Simulation summary

Formula	Symmetry	System	Method	Remark	Result	measured
PdNa<sub>2</sub>S<sub>2</sub>	Cmc2<sub>1</sub>	-	DFT (r2SCAN)	-	elastic constant (C11) 127 GPa; elastic constant (C12) 26.5 GPa; elastic constant (C13) 25.1 GPa; elastic constant (C22) 55.9 GPa; elastic constant (C23) 34.7 GPa; elastic constant (C33) 52.8 GPa	-
Au<sub>2</sub>Y<sub>3</sub>Si<sub>3</sub>	Cmcm	-	DFT (r2SCAN)	-	resistivity times mean free path along worst axis 34.3 ×10⁻¹⁶ Ω m²; spin polarisation of current 26 %	-
infinite-layer NiNdO<sub>2</sub>	-	-	DFT (PBEsol)	4f moments left out	net magnetic moment 0.00 μB/atom	-
Pb<sub>8</sub>S<sub>5</sub>Se<sub>3</sub>	Cm	-	hybrid DFT (HSE06)	doubtful: it includes the strain energy of another functional's geometry	formation energy -0.58 eV/atom	-
hcp Mg	P63/mmc	-2.4% uniaxial strain along [11-20]	DFT (r2SCAN)	-	volume 22.3 Å³/atom	unstrained Mg (P63/mmc): volume = 23.24 Å³/atom (diffraction)
Zn<sub>4</sub>RhNi<sub>15</sub>	P4/mmm	-	DFT (r2SCAN)	-	mean Bader basin volume (Ni) 11.1 Å³; mean Bader basin volume (Rh) 14.2 Å³; mean Bader basin volume (Zn) 10.5 Å³	-
Pb<sub>2</sub>Fe	Fmmm	-	DFT (r2SCAN)	-	net magnetic moment 0.00 μB/atom	-
Co1 O4 Sn1 Zn1	Imma, orthorhombic	-	r2SCAN+U	-	rms displacement at 298 K (Zn, a) 0.078 Å; rms displacement at 298 K (Zn, b) 0.074 Å; rms displacement at 298 K (Zn, c) 0.075 Å; rms displacement at 298 K (Co, a) 0.073 Å; rms displacement at 298 K (Co, b) 0.070 Å; rms displacement at 298 K (Co, c) 0.070 Å	-
HfMgSi<sub>2</sub>O<sub>7</sub>	Imma	-	DFT (r2SCAN)	-	net magnetic moment 0.00 μB/atom	-
Zn<sub>4</sub>AuSr<sub>2</sub>Si<sub>3</sub>	P-4m2	-	DFT (r2SCAN)	-	reflectance (450 nm) 54 %; reflectance (550 nm) 49 %; reflectance (633 nm) 43 %; reflectance (650 nm) 43 %	-
sodium zinc orthophosphate	P2<sub>1</sub>/c	interstitial sodium	r2SCAN with HSE06 band edges	further charges may be stable	unpaired electrons (charge +1) 0.00; unpaired electrons (charge 0) 1	-
Nb4Rh4As3P	Pm	-	BEEF-vdW	-	density of states within about 0.4 eV of the Fermi level 0.693 states/eV per atom; energy of mixing from NbRhP and NbRhAs in the Pnma structure 1.815 meV/atom	-
RhNiScSi<sub>3</sub>	I4/mmm	-	DFT (r2SCAN)	metallic, and in good metals electrons carry most of the heat	electronic thermal conductivity by Wiedemann Franz at 300 K 19 W/(m K); bulk over shear modulus 1.77; longitudinal sound speed 7.20 km/s; transverse sound speed 4.09 km/s; mean sound speed 4.54 km/s; Debye temperature 550 K; minimum lattice thermal conductivity 1.4 W/(m K)	-
Ba<sub>2</sub>Mg<sub>0.75</sub>Zn<sub>0.25</sub>TeO<sub>6</sub>	Fm-3m	random-alloy phase	DFT (r2SCAN)	-	volume 13.5 Å³/atom	-
BiSc<sub>6</sub>As<sub>2</sub>P<sub>3</sub>	C2/m	-	DFT (r2SCAN)	-	mean Bader basin volume (Sc) 11.1 Å³; mean Bader basin volume (Bi) 34.8 Å³; mean Bader basin volume (As) 30.3 Å³; mean Bader basin volume (P) 28.5 Å³	-
AuAgPd	I4<sub>1</sub>/amd	(116) face	DFT (r2SCAN)	-	surface energy 1.12 J/m2	-
P-4m2 Si3Ge(112) [diamond structure (110)] on Fm-3m BaS(100)	-	-	r2SCAN+rVV10 with HSE06 band edges	-	valence offset (film less substrate) 2.23 eV; conduction offset (film less substrate) -0.01 eV	-
C12H32S2Si4	P-1	-	r2SCAN+rVV10	-	band centre from the valence band top (filled shells, S 3p) -2.71 eV	-
MoTa<sub>2</sub>N<sub>3</sub>	P-62m	-	hybrid DFT (HSE06)	-	theoretical band gap 0.00 eV	-
ZnHgSeS	Cc	uniaxially strained by +2.4% along [010]	DFT (PBEsol)	-	energy relative to the unstrained cell 2.610 meV/atom; uniaxial stress, positive in tension 1.479 GPa	-
Bi<sub>8</sub>Pt<sub>3</sub>Co	P2/m	-	r2SCAN+rVV10	-	states at the Fermi level per eV per atom of its element (Co 3d) 0.49; states at the Fermi level per eV per atom of its element (Pt 5d) 0.16; states at the Fermi level per eV per atom of its element (Bi 6s) 0.033; states at the Fermi level per eV per atom of its element (Bi 6p) 0.29	-
Zn<sub>6</sub>NbSc<sub>2</sub>	P6/mmm	-	DFT (r2SCAN)	-	formation energy -0.30 eV/atom	-
Sc3Ag2Zn	P4/mmm	on the lattice of Sc3Ni2Zn	vdW-DF-cx	-	density of states within about 0.2 eV of the Fermi level 0.799 states/eV per atom	-
BeHg3S4	P-43m	at 2 GPa	DFT (PBEsol)	-	hole mass (harmonic mean over directions) 0.850 m_e; median energy of the optical transitions 4.159 eV	-
BaSb<sub>2</sub>Se<sub>4</sub>	Cc	-	r2SCAN+rVV10	-	mean Bader charge (Ba) 1.47 e; mean Bader charge (Sb) 1.01 e; mean Bader charge (Se) -0.87 e	-
4H-carborundum	P6<sub>3</sub>mc	defect pair of a magnesium substitutional on silicon and a germanium substitutional on silicon	hybrid DFT (HSE06)	-	transition level above valence band (+1/0) 0.33 eV; transition level below conduction band (+1/0) 2.81 eV; transition level above valence band (0/-1) 0.68 eV; transition level below conduction band (0/-1) 2.46 eV; transition level above valence band (-1/-2) 1.21 eV; transition level below conduction band (-1/-2) 1.93 eV	-
Au<sub>5</sub>PtBa<sub>6</sub>	Cmmm	-	DFT (r2SCAN)	-	permittivity at 633 nm (ε1) 0.74; permittivity at 633 nm (ε2) 6.0	-
TbTlP<sub>2</sub>Se<sub>6</sub>	P2<sub>1</sub>	-	r2SCAN+rVV10 and r2SCAN	-	strongest infrared line 426 cm-1; strongest infrared line's intensity 316 km/mol; total infrared intensity 1767 km/mol; highest polar longitudinal frequency 507 cm-1	-
Zn<sub>2</sub>CdS<sub>3</sub>	I-4m2	under biaxial strain of -1.5% in the (001) plane	Stillinger-Weber (force field)	-	energy relative to the unstrained cell 3.504 meV/atom; mean in-plane stress, positive in tension -1.717 GPa	-
Bi<sub>2</sub>ZnBaCs<sub>2</sub>	Pmc2<sub>1</sub>	-	r2SCAN+rVV10	-	states at Fermi level with spin-orbit coupling 0.04 per eV per atom	-
Al<sub>4</sub>Mn<sub>3</sub>Ge<sub>2</sub>	C2	-	DFT (r2SCAN)	-	net magnetic moment 0.00 μB/atom	-
margarosanite (PbCa<sub>2</sub>Si<sub>3</sub>O<sub>9</sub>)	-	-	DFT (r2SCAN)	-	shear modulus 40.4 GPa; Young's modulus 102 GPa; Poisson ratio 0.26; density 4.35 g/cm³; hydrostatic bulk modulus 70.2 GPa; universal anisotropy index 0.67	density = 4.31 g/cm³ (margarosanite)